## zinc telluride ZnTe
GW (G0W0@PBE) results
calculated minimum vertical band gap: 2.280 eV
observed: band gap 2.2 eV (sphalerite)

## cubic BAs, uniaxial strain ε = -0.75% along [110]
optB88-vdW results
calculated minimum vertical band gap: 3.254 eV
observed: unstrained BAs (zinc blende, F-43m): smallest direct gap 4.12 eV (300 K, spectroscopic ellipsometry)

## HfSiC2 [P3m1]
HSE06@PBE results
calculated minimum vertical band gap: 2.096 eV

## half-Heusler PtYSb, at p = 0.5 GPa
GGA-PBEsol results
calculated minimum vertical band gap: 0.392 eV
observed: PtYSb (F-43m) at ambient pressure: band gap 0.16 eV (high-temperature resistivity)

## BN [P-6m2], -3% (0001) biaxial strain
PBE0@PBE results
calculated minimum vertical band gap: 6.780 eV
observed: BN (hexagonal (layered), P63/mmc): smallest direct gap 6.42 eV (film, 300 K, photocurrent excitation spectroscopy)

## antifluorite Na<sub>2</sub>S [Fm-3m], +3% biaxial strain in (110), no Poisson relaxation
PBE0@PBE results
calculated minimum vertical band gap: 3.938 eV

## cuprite (Cu<sub>2</sub>O), +0.5% (001) biaxial strain
HSEsol results
calculated minimum vertical band gap: 2.054 eV
observed: unstrained Cu2O (Pn-3m): band gap 2.1 eV (direct)

## zinc selenide ZnSe, +2% biaxial strain in (001), no Poisson relaxation
GW (G0W0@PBE) results
calculated minimum vertical band gap: 2.134 eV
observed: unstrained ZnSe (zincblende, F-43m): band gap 2.7 eV (298 K)

## Na2MgGeO4 [C2/m], +3% biaxial strain in the (001) plane
rSCAN results
calculated minimum vertical band gap: 3.230 eV

## α-Li<sub>2</sub>O, -1.2% (111) biaxial strain
GGA-PBEsol results
calculated minimum vertical band gap: 5.438 eV

## ordered Sc<sub>0.5</sub>Al<sub>0.5</sub>N [P-4m2]
HSEsol results
calculated minimum vertical band gap: 4.181 eV

## zinc-blende BP [F-43m], uniaxial strain ε = -1% along [111]
PBE+D3(BJ) results
calculated minimum vertical band gap: 3.318 eV
observed: BP (F-43m): smallest direct gap 4.25 eV (film, photo- and electroreflectance)